{"compound": "V2WCr3", "space_group": "Cmmm", "method": "r²SCAN", "average imaginary part of the interband relative permittivity (800–2500 nm)": 18}
{"compound": "GdSi2 on top of Si(110), with interfacial Sn", "method": "r2SCAN with HSE06 band edges", "remark": "this method failed its lab check; 4f levels left out", "n-type Schottky barrier [eV]": 0.70, "p-type Schottky barrier [eV]": 0.42}
{"compound": "double perovskite CaHe2ZrF6", "method": "r²SCAN", "lattice parameter a [Å]": 8.539}
{"compound": "intermetallic TaRh6Ga5", "space_group": "Cmmm", "method": "r²SCAN", "tantalum 5d density of states at the Fermi energy per eV per tantalum atom": 0.41, "rhodium 4d density of states at the Fermi energy per eV per rhodium atom": 0.35, "gallium 4s density of states at the Fermi energy per eV per gallium atom": 0.029, "gallium 4p density of states at the Fermi energy per eV per gallium atom": 0.15}
{"compound": "CsSmS2", "space_group": "R-3m", "system": "holes", "method": "HSE", "max. power factor/τ (T = 300 K) [×10¹⁰ W/(m K² s)]": 12, "max. power factor/τ (T = 600 K) [×10¹⁰ W/(m K² s)]": 38, "max. power factor/τ (T = 900 K) [×10¹⁰ W/(m K² s)]": 61}
{"compound": "strontium copper phosphide (SrCuP)", "space_group": "P6_3/mmc", "method": "HSE06 + SOC", "Seebeck coefficient Sa of the undoped material at 300 K [μV/K]": 236, "Seebeck coefficient Sa of the undoped material at 600 K [μV/K]": 144, "Seebeck coefficient Sa of the undoped material at 900 K [μV/K]": 112, "Seebeck coefficient Sc of the undoped material at 300 K [μV/K]": 161, "Seebeck coefficient Sc of the undoped material at 600 K [μV/K]": 42, "Seebeck coefficient Sc of the undoped material at 900 K [μV/K]": -16}
{"compound": "Sr3CaAl8", "space_group": "R3m", "method": "r²SCAN", "reflectivity (450 nm) [%]": 60, "reflectivity (550 nm) [%]": 54, "reflectivity (633 nm) [%]": 60, "reflectivity (650 nm) [%]": 61}
{"compound": "CaYPt4Sn2", "space_group": "P-6m2", "system": "(11-20) surface, 4.5 Å film", "method": "HSE", "remark": "doubtful: it includes the strain energy of another functional's geometry", "surface formation energy [J m-2]": 1.15}
{"compound": "hafnium nickel arsenide (HfNi5As)", "space_group": "P4/mmm", "method": "SevenNet-0 (machine-learned potential)", "remark": "without LO-TO splitting", "ω_max(Γ) [cm-1]": 260}
{"compound": "intermetallic Zr5Sn3", "space_group": "P6_3/mcm", "method": "PET-OMat (a learned potential that was trained on PBE), at its own relaxed structure and not DFT's", "formation energy [eV atom⁻¹]": -0.57, "measured": "formation enthalpy = -569.6 kJ/mol (direct synthesis calorimetry)"}
{"compound": "bismuth manganese tin sulfide (Bi2MnSnS6)", "space_group": "C2/m", "method": "r2SCAN+rVV10", "average volume per atom [Å^3/atom]": 23.2}
{"compound": "C13H19N3O2", "space_group": "P2_1", "method": "r2SCAN+rVV10", "formation energy [eV atom⁻¹]": -0.12}
{"compound": "sodium thallium magnesium bromide (NaTl2MgBr5)", "space_group": "Cmc2_1", "method": "r2SCAN+rVV10", "Mg quadrupolar coupling magnitude [MHz]": 1.94, "highest ν_NQR(Mg) [MHz]": 0.540}
{"compound": "scandium gallium sulfide (ScGaS3)", "space_group": "P3c1", "method": "HSE", "theoretical Eg (direct) [eV]": 2.25}
{"compound": "FePt5", "space_group": "Cmmm", "method": "HSE", "lowest zone-center optical phonon frequency (negative if imaginary) [cm-1]": 98.00}
{"compound": "Zr6Co4AgAu", "space_group": "I4/mmm", "method": "GGA-PBEsol", "density of states within about 0.4 eV of the Fermi energy [states/eV per atom]": 1.108}